With GGA-PBEsol, we obtain for Ba1 H2 N2 Ra1 in P4mm, no. 99 a volume per atom of 18 A^3/atom. Calculations on B1 Pd1 Ti1 in Cmcm, no. 63 with r²SCAN yield a calculated energy gap of 0.0 eV. With r²SCAN, we obtain for Ca3GaN3 in Imm2 a mass per unit volume of 3.36 g/cm³ and a cohesive energy of the solid of 4.29 eV per atom. With r2SCAN+rVV10, we obtain for Li1 Sb2 U1 in P4/nmm, no. 129 a volume per atom of 25 A^3/atom. In experiments on FeS2 (Pa-3) at ambient pressure, the volume is 13.24 Å³/atom (diffraction). Calculations on pyrite ferrous disulfide in Pa-3, no. 205 (at p = 5 GPa) with GGA-PBEsol yield a volume per atom of 12 A^3/atom. Experiment gives YB2 (P6/mmm) a resistivity of 39 μΩ cm (single crystal, in the basal plane, 293 K) and a resistivity of 39 μΩ cm (298 K). With GGA-PBEsol, we obtain for AlB2-type yttrium diboride in P6/mmm, no. 191 a phonon-limited basal-plane resistivity at 300 K of 12.19 uOhm cm, a phonon resistivity ρph parallel to c at T = 300 K of 14.83 uOhm cm, an electron-phonon coupling parameter of 0.382 and a conduction-electron mean free path at 300 K of 10.03 nm. With r²SCAN, we obtain for Bi1 Cu7 Sn1 in P4/nmm, no. 129 a mass per unit volume of 9.20 g/cm³, a cohesive energy of the solid of 3.56 eV per atom and a D(EF) of 0.364 per eV per atom. When unstrained Cu1 S2 Sc1 (P3m1) is measured, the volume is 18.40 Å³/atom (diffraction). With GGA-PBEsol, we obtain for Cu1 S2 Sc1 in P3m1, no. 156 ([0001] axis strained uniaxially by +1.6%) a volume per atom of 18 A^3/atom.